Calculated properties

DFT-LDA run on NaZnCl3 (#148) finished: calculated VBM–CBM gap = 4.36 eV
r²SCAN+rVV10 run on LiTlMgBr4 (P21/m) finished: calculated VBM–CBM gap = 4.32 eV
HSE06 hybrid DFT run on YPtAsO (#129) finished: calculated VBM–CBM gap = 0.00 eV
DD-RSH-CAM run on NaBaPbNbO6 (F-43m) finished: calculated VBM–CBM gap = 4.08 eV
r2SCAN meta-GGA run on ZrTiO4 (#65) finished: calculated VBM–CBM gap = 2.51 eV [experiment: ZrTiO4 (alloy, Pbcn): band gap = 3.65 eV (diffuse reflectance at room temperature)]
r2SCAN meta-GGA run on La5YIn3 (#193) finished: calculated VBM–CBM gap = 0.00 eV
HSE06 hybrid DFT run on Na2Sc2UTe6 (#12) finished: calculated VBM–CBM gap = 1.65 eV
HSE06 hybrid DFT run on chalcopyrite ZnGeAs2 finished: calculated VBM–CBM gap = 1.12 eV [experiment: band gap = 1.15 eV]
DSH run on MgZnS2 (#122) finished: calculated VBM–CBM gap = 4.61 eV
r2SCAN meta-GGA run on InAuSb (#216), using the InNiSb cell parameters finished: calculated VBM–CBM gap = 0.00 eV
r2SCAN meta-GGA run on Li2Ag2HgF6 (#12) finished: calculated VBM–CBM gap = 1.16 eV
PBEsol+DMFT run on Nb4N5 (#87), +0.75% uniaxial deformation along [100] finished: calculated VBM–CBM gap = 0.00 eV
DFT (PBEsol) run on Hf8TeSeS2 (Imm2) finished: calculated VBM–CBM gap = 0.00 eV
HSE06 hybrid DFT run on KAg2SbO4 (#91) finished: calculated VBM–CBM gap = 1.67 eV
HSE06+D3 run on KBO2 (R-3c) finished: calculated VBM–CBM gap = 6.10 eV
RPBE run on monazite-type SmPO4 (remark: 4f levels left out) finished: calculated VBM–CBM gap = 5.74 eV